DFT results

## FeCuSr2O5 (Pmmm)
r2SCAN+U results
largest atomic magnetic moment: 3.59 μB
saturation magnetisation μ_0M_s: 0.45 T
abs((N_↑ − N_↓)/(N_↑ + N_↓)) at EF: 35 %
energy change from FM to the most stable non-FM ordering: 20 meV per magnetic atom

## CuLaBa2Te4 (I-42d)
DFT (PBE) results
crystallographic density Dx: 6.14 g cm⁻³
E_hull (compound itself excluded from the hull): 74 meV/atom
cohesive energy of the solid: 4.02 eV/atom

## MoAlO3 (R-3)
r2SCAN+U results
formation energy from the elements: -2.64 eV/atom

## ordered Cs0.2K0.8F (I4/m)
r2SCAN meta-GGA results
cell volume per atom: 20.6 Å³ per atom

## lithium metaantimonate (Pnna)
HSE06 hybrid DFT results
calculated Eg: 4.24 eV

## YHCl (R-3m)
r2SCAN+rVV10 results
exfoliation energy normalised by in-plane area: 13.7 meV/Å^2

## VNiTl2F6 (I4/mmm)
DFT (PBE) results
formation energy from the elements: -1.99 eV/atom

## SiSSe (P3m1), atomically thin sheet, 3 layers
PBE+D3(BJ) results
remark: doubtful
surface electron affinity χ: 5.74 eV

## manganese gallium nitride (Pm-3m), no spin
r2SCAN meta-GGA results
crystallographic density Dx: 7.99 g cm⁻³
cohesive energy of the solid: 3.42 eV/atom
N(EF): 1.643 per eV per atom

## In2Au (Fm-3m), +3% biaxial strain in the (111) plane, other dimensions held
DFT (PBEsol) results
remark: without LO-TO splitting
highest phonon wavenumber at q = 0 (without LO–TO splitting): 110 cm⁻¹

## ZrHfBSi (P4/mmm)
DFT (PBEsol) results
cell volume per atom: 16.5 Å³ per atom

## NiAsP7 (C2/m), temperature: 300
Boltzmann equation in PET-MAD, on a structure that the potential relaxed and DFT didn't results
relative weight of the Wigner coherence term in κ_lat at room temperature (BTE with an ML interatomic potential): 1 %
4ph share of the total scattering rate of heat-carrying phonons at room temperature (phonon BTE with an ML potential): 6 %
Λ50 at room temperature (phonon BTE, MLIP): 89.0 nm

## CrScO2 (R-3m)
r2SCAN+U results
shear modulus G: 61 GPa
tensile modulus: 159 GPa

## ordered Mg0.5Zn0.5Se (P63mc)
DFT (PBE) results
CBM effective mass: 0.13 m0

## ordered W0.5Mo0.5Te2 (Pmn21)
r2SCAN+rVV10 results
cell volume per atom: 26.2 Å³ per atom

## Li2NdTe2 (P-3m1)
r2SCAN meta-GGA results
formation energy from the elements: -1.37 eV/atom

## Al2C3N6 (C2/m)
r2SCAN+rVV10 results
crystallographic density Dx: 2.51 g cm⁻³
E_hull (compound itself excluded from the hull): 84 meV/atom
cohesive energy of the solid: 5.94 eV/atom

## Cu2TaTi (Fm-3m)
DFT (PBEsol) results
formation energy from the elements: 0.08 eV/atom

## epsilon-titanium(II) hydride
PET-OMAD-S (machine-learned potential) results
lowest zone-center optical phonon frequency (negative if imaginary): 1163 cm⁻¹

## delafossite silver iron oxide (R-3m)
r2SCANh results
r2SCANh band gap: 2.02 eV
difference between the direct and fundamental band gaps (r2SCANh): 0.03 eV
measured: optical gap 1.82 eV (3-layer polytype, powder, diffuse reflectance)

## NbP2O7 (P-1)
r2SCAN meta-GGA results
formation energy from the elements: -2.36 eV/atom

## TaCu2AgS4 (P-42m)
r2SCAN meta-GGA results
net magnetic moment μ: 0.00 μB per atom

## AlPmSrO4 (I4mm)
r2SCAN meta-GGA results
cell volume per atom: 12.2 Å³ per atom

## scandium sesquitelluride (R-3m), atomically thin sheet, 1 layer
PBE+D3(BJ) results
cleaving energy: 0.44 J m-2